DFT results

According to GGA-PBEsol, MoPt3Si5 (P3m1) has a mean atomic volume of 16.1 Å^3/atom.
At the GGA-PBEsol level, Cd3Mg5S4Se4 (P3m1) shows a mean atomic volume of 25.1 Å^3/atom.
At the r2SCAN+rVV10 level, SiBiP (Pc) shows a mean atomic volume of 24.8 Å^3/atom.
According to HSE06, Nb5Ga (Cmmm) has a mean atomic volume of 17.3 Å^3/atom.
According to r2SCAN+rVV10, the cesium thallium osmium chloride CsTl2OsCl8 (P2/m) has a mean atomic volume of 29.8 Å^3/atom.
At the GGA-PBEsol level, Ge9C (R3m) (ε_[0001] = +0.8%, uniaxial) shows a mean atomic volume of 20.8 Å^3/atom.
According to PET-MAD-S 1.6 (machine-learned potential), the tin germanide SnGe5 (Cm) has a mean atomic volume of 25.0 Å^3/atom.
According to r²SCAN, Ag2ZnSiS2Se2 (C2) has a mean atomic volume of 22.3 Å^3/atom.
According to r2SCAN+rVV10, NaB6C6N12H30I (R-3) has a mean atomic volume of 9.9 Å^3/atom. As measured, it has a volume of 10.73 Å³/atom (diffraction).
At the optB88-vdW level, Cs2K2Mg4SbAs3 (I4mm) ((001)-plane biaxial strain: -0.75%) shows a mean atomic volume of 30.3 Å^3/atom.
According to GGA-PBEsol, the tungsten nickel boride W2NiB2 (Immm) has a mean atomic volume of 10.2 Å^3/atom.
At the r2SCAN+rVV10 level, the zirconium tin telluride ZrSnTe3 (Pnma) shows a mean atomic volume of 33.0 Å^3/atom.
According to r2SCAN+rVV10, the potassium copper bromide KCuBr2 (Cmcm) has a mean atomic volume of 27.4 Å^3/atom.
According to r²SCAN, TaV3C2N2 (P3m1) has a mean atomic volume of 9.6 Å^3/atom.
According to PET-OMat-S (machine-learned potential), the Zr-Mn-Pt compound ZrMnPt2 (I4/mmm) has a mean atomic volume of 16.3 Å^3/atom.
According to r2SCAN+U+rVV10, MnSnGe2Br8 (P-1) has a mean atomic volume of 30.6 Å^3/atom.
At the r2SCAN+rVV10 level, C18H10Cl2CuN4 (P-1) shows a mean atomic volume of 10.8 Å^3/atom.
At the r²SCAN level, KNb3O8 (potassium triniobate) (Pmmn) shows a mean atomic volume of 15.6 Å^3/atom. Measurements on KNb3O8 (Cmcm) find a volume of 14.91 Å³/atom (diffraction).
At the r2SCAN+U level, the sodium lead nickel oxide Na2PbNiO4 (Pbcm) shows a mean atomic volume of 12.0 Å^3/atom.
According to EAM (force field), the Ta-Mo-Au compound Ta2MoAu (Fm-3m) has a mean atomic volume of 18.0 Å^3/atom.
According to HSE06, the calcium zinc bismuth hydride CaZnBiH (P3m1) has a mean atomic volume of 21.0 Å^3/atom.
At the r2SCAN+U level, paralammerite (copper arsenate) shows a mean atomic volume of 11.9 Å^3/atom. As measured, Cu3(AsO4)2 (P21/c) has a volume of 11.89 Å³/atom (diffraction).
According to HISS+SOC, Rh2ZnB2 (I4/mmm) has a mean atomic volume of 10.7 Å^3/atom.
At the r²SCAN level, the Nb-Fe-Ni compound Nb2Fe3Ni (R-3m) shows a mean atomic volume of 13.3 Å^3/atom.
According to r²SCAN, CdAl2O4 (cadmium aluminate) (Imma) ((001)-plane biaxial strain: +1.5%) has a mean atomic volume of 10.7 Å^3/atom.
At the HSE06 level, K3Cr2P3S12 (P2_1/c) (remark: it relaxed far from the starting structure) shows a mean atomic volume of 28.6 Å^3/atom. As measured, K3Cr2P3S12 (P21/c) has a volume of 25.68 Å³/atom (diffraction).
At the optPBE-vdW level, the lanthanum tin chloride La2SnCl2 (R-3m) shows a mean atomic volume of 33.4 Å^3/atom.
At the r²SCAN level, tetragonal yttrium oxyfluoride shows a mean atomic volume of 13.3 Å^3/atom. When YOF (R-3m) is measured, the volume is 13.10 Å³/atom (diffraction).
According to PET-OMAD-S+D3(BJ) (machine-learned potential), InGa2TeSe2 (P3m1) ((0001)-plane biaxial strain: +1%) has a mean atomic volume of 26.3 Å^3/atom.
At the HSE03 level, the lanthanum silver silicide LaAgSi (I4_1md) shows a mean atomic volume of 23.9 Å^3/atom.
At the GFN1-xTB (tight binding) level, Sn6GeSi5 (P3m1) shows a mean atomic volume of 27.6 Å^3/atom.
At the r2SCAN+U+rVV10 level, the cesium thallium manganese bromide CsTlMn2Br6 (C2/c) shows a mean atomic volume of 35.2 Å^3/atom.